Calculated properties

Within r2SCAN+rVV10 with HSE06 band edges, PtSeTe/PtSTe bilayer (remark: this method failed a lab check: barrier for holes) is found to have a hole barrier from PtSTe into PtSeTe of -0.149 eV. Within r2SCAN+rVV10, Ni2 Se3 Sn1 [R-3m] is found to have a centre of gravity of the occupied Se 4p states with respect to the Fermi energy of -4.00 eV. Within r2SCAN+D3(BJ), chalcopyrite ZnGeAs₂ (biaxially strained by +1.2% in the (110) plane) is found to have a volume per atom of 22.6 Å³/atom. As measured, unstrained ZnGeAs2 (I-42d) has a volume of 22.40 Å³/atom (diffraction). TiN(001) on Sb2O3(100) (valentinite structure) was studied in r2SCAN+rVV10 (remark: this method failed its lab check), where its interfacial cleavage energy equals 0.41 J/m^2, its work of adhesion (capped at twice the metal surface energy) equals 0.41 J/m^2 and its θ_c equals 140 °. Within PBE+U, RbFeMo2O8 [P-3m1] (remark: the highest polar mode's) is found to have a long-wavelength transverse optical (TO) phonon frequency of 935 cm^-1. Al1 Ca2 Pt3 [R-3m] was studied in r²SCAN, where its density of states at the Fermi level with spin-orbit coupling equals 0.43 per eV per atom and its cohesive energy E_c including the spin-orbit interaction equals 4.95 eV atom⁻¹. Ta2O5 [Pmmn] (at 300 K) was studied in r²SCAN, where its cubic force at classical thermal amplitudes (% of harmonic) equals 14, its percent of heat-carrying phonon scattering due to four-phonon processes equals 10 and its 100 × κ_C/(κ_P + κ_C) equals 5. Within LDA, a (001) film of CaCo4Sn6 (about 9 Å thick (on the ordered crystal's own axes), with Ge for the outermost Sn) is found to have an ionization energy of 4.86 eV. O53 Ta2 Ti24 [C2] was studied in r2SCAN+U, where its formation enthalpy equals -3.26 eV atom⁻¹. ordered In₀.₂₅Al₀.₇₅BO₃ [R32] was studied in r²SCAN, where its electron Fröhlich coupling constant equals 2.18, its electron polaron binding energy equals 178 meV, its electron polaron effective mass equals 0.88 m0, its Fröhlich α (holes) equals 10.3 and its average LO phonon energy equals 80 meV. MnPO₃F·2H₂O [P-1] was studied in r2SCAN+U+rVV10, where its rms displacement of F along the a axis at 298 K equals 0.154 Å, its r.m.s. amplitude of vibration of fluorine parallel to the b axis at 298 K equals 0.147 Å and its r.m.s. amplitude of thermal vibration of F along the c-axis at T = 298 K equals 0.108 Å. C3 Ge3 Mo2 V4 [C2/c] was studied in r²SCAN, where its V 3d partial density of states at the Fermi level per eV per V atom equals 1.24, its Mo 4d partial density of states at the Fermi level per eV per Mo atom equals 0.93, its Ge 4s partial density of states at the Fermi level per eV per Ge atom equals 0.044, its Ge 4p partial density of states at the Fermi level per eV per Ge atom equals 0.21 and its C 2p partial density of states at the Fermi level per eV per C atom equals 0.086. Within r2SCAN+rVV10 with HSE06 band edges, Zr on Pa's site in K3PaSn2S6 [C2/m] is found to have a transition level ε(0/-) measured from the VBM of 0.02 eV and a transition level ε(0/-) measured down from the CBM of 2.04 eV. Ag1 Br4 Fe1 [P-42c] was studied in r2SCAN+U+rVV10, where its electron effective mass equals 18.00 m0. Within r²SCAN, Al2 Pd8 Ti1 [C2/m] is found to have a real part of the dielectric constant at a wavelength of 633 nm of -5.7 and an Im(ε) at 633 nm of 34. ordered Mg₀.₅Cd₀.₅BeSe₂(101) [I-42m] was studied in r2SCAN+rVV10, where its specific surface energy equals 0.68 J/m^2. Within r²SCAN, Ge2 O7 Y2 [P4₃2₁2] is found to have a dominant Raman mode frequency of 841 cm^-1, an area percentage of the strongest Raman peak of 22, a Raman efficiency of the strongest peak of 74 ×10⁻⁹ per cm per sr, a total Raman scattering efficiency S of 330 ×10⁻⁹ per cm per sr and a directionally averaged high-frequency permittivity of 3.49. Within r²SCAN, Ni14 Ti1 Zn1 [P4/mmm] is found to have a local magnetic moment on Ti of -0.23 Bohr magnetons. Within HSE, ordered MgSn₀.₅Ge₀.₅N₂ [Pmn2₁] is found to have a calculated E_g (direct) of 2.73 eV. Within r2SCAN+U, Cr4 F24 Nb1 Zr3 [Pm] is found to have a formation enthalpy of -3.40 eV atom⁻¹. Hg2 In2 Sr1 [I4/mmm] was studied in HSE, where its formation enthalpy equals -0.40 eV atom⁻¹. Within GGA-PBEsol, Na1 Nd1 O2 [R-3m] (under 6 GPa pressure) is found to have a calculated E_gap of 0.00 eV. Within MACE-MPA-0 (machine-learned potential), a neutral Rb monovacancy (V_Rb) in Br2 Cl4 Ge1 Rb2 [I4/mmm] (36-atom supercell, referenced to the pure elements) is found to have a ΔE_f of 3.97 eV. Within HSE, hole-type charge carriers in S2 Tb1 [P2₁/c] is found to have a thermopower S with 1e+18 carriers/cm³ at 900 K of 657 μV/K, a thermopower S with 1e+19 carriers/cm³ at 900 K of 477 μV/K, a thermopower S with 1e+20 carriers/cm³ at 900 K of 279 μV/K and a thermopower S with 1e+21 carriers/cm³ at 900 K of 88 μV/K.